Formula & Symmetry & Case & experimental value & Theory & Theoretical band gap [eV] \\
\hline
ordered PbS$_{0.5}$Se$_{0.25}$Te$_{0.25}$ & P4mm, no. 99 & +3% uniaxial strain along [100] & - & r2SCAN+SOC & 0.0 \\
Cl5 Fr4 Tl1 & I4, no. 79 & - & - & r2SCAN+rVV10 & 4.5 \\
wurtzite ZnTe & P63mc & +3.38% shear strain between [0001] and [1-100] & ZnTe (P63mc): band gap 2.3 eV (nanostructure, micro-photoluminescence of single nanowires at room temperature) & PBEsol+D3 & 1.6 \\
Co4 Fe2 Mn1 Pt2 & P3m1, no. 156 & - & - & MS0 & 0.0 \\
Ga1 Hf1 Ir2 & I4/mmm, no. 139 & - & - & vdW-DF-cx & 0.0 \\
ordered MgTe$_{0.75}$S$_{0.25}$ & Pmn2$_{1}$, no. 31 & - & - & HSE06 & 3.3 \\
LaRhPdSbAs & P4/nmm & - & - & HSE06 & 0.0 \\
Cu1 Mn2 O4 & Imma, no. 74 & - & - & HSE06 & 0.3 \\
In1 Rb1 Sn1 & P4/nmm, no. 129 & - & - & HSE06 & 0.0 \\
Ca1 Cl1 O2 Sb1 & P2$_{1}$/m, no. 11 & +2% biaxial strain in the (001) plane & - & PBEsol & 3.3 \\
Co1 Mn1 Ni3 & I4mm, no. 107 & - & - & r2SCAN & 0.0 \\
C1 Si5 & P3m1, no. 156 & at 4 GPa & - & HSEsol & 0.0 \\
Br1 Ge1 I1 & P$\bar{3}$m1, no. 164 & 4 + 4 superlattice & - & LDA & 1.5 \\
NbB2 & P6/mmm & on the lattice of WB2 & unstrained NbB2 (AlB2 type, P6/mmm): band gap 0 eV (a metal, no gap) & HSE06 & 0.0 \\
Re2 Ta2 V1 & P4/mmm, no. 123 & - & - & r2SCAN & 0.0 \\
Ni3Fe2Ti(PO4)6 & R3 & - & - & HSE06 & 0.0 \\
S4 Se2 Ti3 & C2/m, no. 12 & - & - & vdW-DF3-opt2 & 0.0 \\
Sb2 Se2 Te1 & C2/m, no. 12 & - & - & LDA & 0.0 \\
C3 Ge1 Hf4 & P6$_{3}$/mmc, no. 194 & - & - & HSE06 & 0.0 \\
ordered Cs$_{0.6}$Na$_{0.4}$Cl & Immm, no. 71 & - & - & HSE06 & 6.2 \\
Ag1 Na2 O1 Rb1 S1 & Pmn2$_{1}$, no. 31 & - & - & PBE0+SOC & 3.5 \\
ordered InAs$_{0.8}$Sb$_{0.2}$ & R3m, no. 160 & +1.5% uniaxial strain along [11-20] & - & HSE06 & 0.0 \\
CoO & C2221 & - & - & r2SCAN+U & 2.6 \\
Ag1 As2 Au1 Ba2 & P$\bar{6}$m2, no. 187 & - & - & LDA & 0.0 \\